Calculated properties

CsUO2(NO3)3 (R-3c) by r²SCAN => E_above_hull 0.0 meV/atom, atomisation energy per atom 4.53 eV atom⁻¹, theoretical density 3.70 g/cm³, formation energy per atom including spin-orbit coupling -1.298 eV atom⁻¹
CuTbB5O10 (Ibam) by r²SCAN (remark: without LO-TO splitting) => highest Γ-point phonon frequency 1467 cm⁻¹
InTbBa2Se5 (Cmc2_1) by HSE06 (remark: 4f levels left out) => calculated direct band gap 2.02 eV
AlZn2AgO4 (I-42m) by r2SCAN shifted to the HSE06 gap => n(E ⊥ c) at 589 nm 2.02, RI at 589 nm (along c) 2.00
VCs2SbO6 (Pnma), temperature: 900, bands: hse06, doping: 19 by Boltzmann transport at a constant relaxation time (r2SCAN's bands fitted to HSE06's, with spin-orbit coupling) => thermoelectric power from the band structure alone for 10¹⁹ holes/cm³ at 900 K 628 μV K⁻¹, m*_cond (10¹⁹ holes/cm³, 900 K) 30.68 m_e, Fermi surface complexity factor at a hole concentration of 10¹⁹ cm⁻³ and 900 K 0.1, (S²σ)_max for hole doping (CRTA, τ = 10 fs, T = 900 K) 4.6 μW/(cm K²), peak thermoelectric power factor (PF) for holes along the most favourable axis at 900 K with a constant relaxation time of 10 fs 6.3 μW/(cm K²), thermoelectric power factor (PF) anisotropy ratio, best/worst axis, with hole doping optimised for the best axis (T = 900 K) 3.6
GaPt2S3 (Cm) by PBEsol => volume per atom 18.8 Å3/atom
BaGe4O9 (P321), Ge vacancy, site 6g at 0.15 0.66 0.59, in the growth that favours it most by r2SCAN with HSE06 band edges => formation energy E_f of the defect with charge +3 for a Fermi level at the top of the valence band -0.15 eV, formation energy E_f of the defect with charge +1 for a Fermi level at the top of the valence band 3.20 eV, formation energy E_f of the defect with charge 0 for a Fermi level at the top of the valence band 5.43 eV, formation energy E_f of the defect with charge -1 for a Fermi level at the top of the valence band 8.82 eV, formation energy E_f of the defect with charge -2 for a Fermi level at the top of the valence band 11.36 eV
NiRh4 (R-3m) by rMS-RPBEl => density of electronic states g(E) within roughly 0.2 eV on either side of the Fermi level 1.231 states/eV per atom, spin polarization around the Fermi energy -10.45 %, largest on-site spin moment 0.724 μ_B
P63/mmc Mg(0001) on P63/mmc Co(0001) by r2SCAN+rVV10 => separation work 2.59 J/m^2, shortest distance across the interface 2.53 Å, contact potential across the interface -1.19 eV
Au2Pd3Ge (Cmmm) by r²SCAN => Pd–Ge nearest-neighbor distance 2.59 Å, Pd–Au nearest-neighbor distance 2.71 Å
In5AgTe8 (P-42m), (103) face, terminated by half a layer of AgIn over 2 Te by r2SCAN+rVV10 => surface formation energy 0.52 J/m^2
AlZr2HfC (Cmc2_1) by PET-OMat-S (machine-learned potential) => formation enthalpy -0.63 eV atom⁻¹
FeMg2CaH8 (P-3m1) by r²SCAN => Fe–H nearest-neighbor distance 1.55 Å, Mg–H nearest-neighbor distance 1.88 Å, Ca–H nearest-neighbor distance 2.48 Å
ZrOSe (P4/nmm) by r2SCAN+rVV10 => theoretical density 6.06 g/cm³, formation energy ΔEcp relative to the most competing phases 9 meV/atom, atomisation energy per atom 6.52 eV atom⁻¹
Nb2PdTe6 (C2/m) by r2SCAN+rVV10 => monolayer thickness excluding van der Waals radii 4.25 Å, d_interlayer (bulk) 6.78 Å, closest atomic contact between neighboring layers 3.75 Å
Nd3IrO7 (Pm) by r²SCAN (remark: has imaginary modes) => most negative phonon frequency -57 cm⁻¹
Mg9Sc2Y (R-3m) by r²SCAN => Y-site Vzz 0.21 ×10²¹ V/m², yttrium electric field gradient (EFG) asymmetry parameter 0.00, Sc-site Vzz 0.79 ×10²¹ V/m², scandium electric field gradient (EFG) asymmetry parameter 0.00, Sc quadrupolar coupling constant CQ (absolute value) 4.19 MHz, highest Sc NQR frequency 0.897 MHz
AgPd3Ca3 (Cmcm) by r²SCAN => CIELAB lightness L* 77, a* -1, yellowness (b*) 9, CIELAB chroma 9
BiCa4PO (I4mm), at 300 K by r²SCAN => cubic anharmonicity of the forces at classical thermal amplitudes as a percentage of the harmonic term 16, percent 4-phonon contribution to τ⁻¹ of heat-carrying phonons 12, tunnelling contribution as a percentage of thermal conductivity 8
Mg2SiO4 (Cmc2_1), hole carriers by HSE06 + SOC => Seebeck coefficient at 900 K and a carrier concentration of 1e+18 cm⁻³ 840 μV K⁻¹, Seebeck coefficient at 900 K and a carrier concentration of 1e+19 cm⁻³ 642 μV K⁻¹, Seebeck coefficient at 900 K and a carrier concentration of 1e+20 cm⁻³ 444 μV K⁻¹, Seebeck coefficient at 900 K and a carrier concentration of 1e+21 cm⁻³ 248 μV K⁻¹
C4H12CaO10 (P-1), chlorine incorporated on the oxygen sublattice, site 2i at 0.3 0.14 0.4 by HSE06 => (+/-) thermodynamic transition level above the valence band edge 3.39 eV, (+/-) thermodynamic transition level below the conduction band edge 2.75 eV
CsCN7 (P2_12_12_1), (110) face, terminated by N over N (out of CsN), 2 N (out of CN4), 2 N (out of 3 N), C, CsN, N (out of 3 N), CN2 (out of CN4), Cs (out of CsN), N and N, from the bulk band edges by r²SCAN => E_vac − E_CBM 2.46 eV
Pb2BaSi3O9 (C2/c) by r²SCAN => net magnetization 0.00 μB per atom
P-3m1 Ta2C(10-10) on Fm-3m CaO(100) by r2SCAN+rVV10 with HSE06 band edges (remark: this method failed a lab check: a barrier's change between two metals on one substrate) => n-type SBH 0.65 eV, p-type SBH 4.67 eV
Bi2GeTe4 (R-3m) by HSE06 => calculated direct band gap 1.03 eV, calculated fundamental gap including spin–orbit effects 0.00 eV; vs expt.: optical gap = 0.23 eV (298 K), band gap = 0.18 eV
non-crystalline La2Si2O7, vacancy on the silicon site by HSE06 (remark: this method missed its lab check; a learned potential made the glass) => standard deviation over sites of the vertical charge transition level above the VBM, charge -3 to -4 0.35 eV, standard deviation over sites of the vertical charge transition level above the VBM, charge -4 to -3 0.17 eV
YAlBr6 (C2/c) by an estimate of Ce³⁺'s light (PBEsol ΔSCF and a learned potential's force constants) => estimated Ce³⁺ Stokes shift 0.15 eV, estimated PL linewidth of each Ce(III) doublet component at room temperature 148 meV
Ga2AlSb3 (I-4m2), (001) surface, ending in half a plane of Ga over Sb and Ga, from the bulk band edges by r2SCAN+rVV10 => surface IP 4.57 eV
MgSiP2 (Pna2_1), vacancy on the silicon sublattice by r2SCAN with HSE06 band edges (remark: further charges may be stable) => (3-/4-) thermodynamic transition level above the valence band edge 2.27 eV, (3-/4-) thermodynamic transition level below the conduction band edge 0.28 eV
Nb2SnMg2O8 (C2/c) by r²SCAN => average electron effective mass 16.00 m_e
VSiC2 (P3m1), +0.5% uniaxial strain along [11-20] by HSE12s => calculated band gap 0.00 eV
Ga4Pt5Y2 (Fmmm) by r²SCAN => interband ε2 at 0.5 eV 67, interband ε2 at 0.75 eV 53, interband ε2 at 1 eV 33, interband ε2 at 1.25 eV 21, interband ε2 at 1.5 eV 16, interband ε2 at 2 eV 12